Computed values

| Compound | Space group | Case | measured | Functional | Remark | Result |
|---|---|---|---|---|---|---|
| alpha-AgGaO2 | R-3m | - | - | optB88-vdW | - | second-order elastic constant C33 404 GPa; second-order elastic constant C44 15.3 GPa; second-order elastic constant C66 73.6 GPa |
| Al4NPAs2 | P-4m2 | - | - | r²SCAN | - | hole effective mass mh* harmonically averaged over directions 0.329 m_0; median energy of optical excitations 5.363 eV |
| LuBiO4 | P21/c | +1% uniaxial strain along [001] | - | GGA-PBEsol | - | computed smallest direct gap 0.688 eV |
| C15H9NO3 | P-1 | - | - | r2SCAN+rVV10 shifted to the HSE06 gap | - | direct absorption edge (α = 1 μm⁻¹) 3.30 eV; computed blueshift of the absorption onset from the bandgap 0.11 eV; direct absorption edge (α = 10 μm⁻¹) 3.34 eV; direct absorption coefficient at 589 nm 0.00 per μm; ideal solar cell efficiency for a 0.5 μm thick absorber with direct absorption only 2.2 % |
| MgPd2Ga | P4/mmm, #123 | - | - | HSE | - | bulk modulus K 127 GPa |
| NbFeNiRh | Pmmm, #47 | - | - | r²SCAN | - | net spin moment 0.46 μ_B/atom |
| Zr2O | P-3m1 | - | - | r²SCAN | - | formation energy -1.92 eV/atom |
| P42/nmc ZrO2(100) on Ia-3 Tm2O3(110) | - | - | - | r2SCAN+rVV10 with HSE06 band edges | 4f levels left out | band offset VBM(film) − VBM(substrate) 0.144 eV; band offset CBM(film) − CBM(substrate) 0.192 eV |
| Ni3Ge/4H-SiC (0001) metal-semiconductor junction | - | - | - | r²SCAN | - | specific interface energy γi 1.13 J/m² |
| AgPb2Cl6 | P4_2/mnm, #136 | - | - | r2SCAN+rVV10 | - | absorption cross section per unit volume of a small sphere in water from 400 to 700 nm 4.2 μm²/μm³; absorption cross section per unit volume of a small sphere in water from 700 to 1350 nm 12 μm²/μm³ |
| chalcopyrite CdGeP2 | I-42d | - | a = 5.741, c = 10.775 Å | r²SCAN | - | a 5.757 angstrom; c lattice constant 10.835 angstrom |
| SrMg2Bi2 | Fmmm, #69 | - | - | PET-OMAD-S (machine-learned potential) | - | volume per atom 30.2 Å3/atom |
| NaVO2F2 | P2_1, #4 | Na monovacancy | - | r2SCAN with HSE06 band edges | - | luminescence band width at room temperature for capture of an electron by the defect with charge 0 0.82 eV |
| Sc6HfTa2C6N3 | P-31m, #162 | - | - | Meep, on r2SCAN | - | 248 nm extinction ratio as a wire-grid polarizer 54.3 dB; optical transmission through the wire-grid polarizer (WGP) at 248 nm 41 % |
| SrAuF4 | I4/mcm, #140 | - | - | r²SCAN | - | computed lowest direct bandgap 1.54 eV; computed electronic band gap Eg with SOC included 1.39 eV |
| Nb2RhAu | P4/mmm, #123 | - | - | r²SCAN | - | hyperbolic bandwidth 0.00 eV; average interband contribution to Im(ε) in the 800–2500 nm range 44 |
| Nb2Te3O11 | P21212 | - | - | r²SCAN | - | powder SHG coefficient 0.46 pm/V; maximum SHG coefficient d for parallel pump and harmonic polarizations 0.63 pm/V; Miller δ 0.011 pm/V |
| C8H6O4 | P-1, #2 | - | - | r2SCAN+rVV10 | - | me* (2° from [01−1]) 1.5 m_0; me* (11° from [011]) 10 m_0; conduction-band effective mass 8° off the bc-plane normal 32 m_0 |
| Tb3Cu3AlSi2(111) surface | Cmc2_1, #36 | - | - | r²SCAN | - | specific surface energy 1.47 J/m² |
| BaAgSe2 | P4/mmm, #123 | - | - | r2SCAN+rVV10 | - | absorptance averaged over the solar spectrum in the opaque limit 59 %; hyperbolic bandwidth 0.88 eV; average interband contribution to Im(ε) in the 800–2500 nm range 4.2 |
| corundum-type dititanium trioxide | - | - | shear modulus 94.51 GPa (α-Al2O3 type, 296 K, Hill average of single-crystal constants, ultrasonic pulse), Poisson's ratio 0.303 (α-Al2O3 type, 300 K, Hill average of single-crystal constants, ultrasonic pulse) | MS2 | - | shear modulus (isotropic average) 94.6 GPa; effective isotropic Young modulus Y 249 GPa; polycrystalline Poisson's ratio ν 0.318; second-order elastic constant C11 350 GPa; second-order elastic constant C12 155 GPa; second-order elastic constant C13 182 GPa |
| SrLiIn4Pd2 | Immm, #71 | - | - | r²SCAN | - | lowest ω_opt(Γ) (< 0 if imaginary) 73.75 cm-1 |
| TiSb2O6F2 | P-3, #147 | - | - | SevenNet-l3i5+D3(BJ) (machine-learned potential) | - | shear modulus (VRH average) 14.68 GPa; isotropic Young's modulus in the Voigt–Reuss–Hill (VRH) scheme 37.40 GPa; second-order elastic constant C11 57.01 GPa; second-order elastic constant C12 14.90 GPa; second-order elastic constant C13 17.43 GPa; second-order elastic constant C33 37.72 GPa |
| wurtzite ZnS | P63mc | - | ZnS (zinc blende, F-43m): formation enthalpy -203 kJ/mol, or -1.05 eV/atom (298 K) | GGA-PBEsol | - | formation energy -0.83 eV/atom |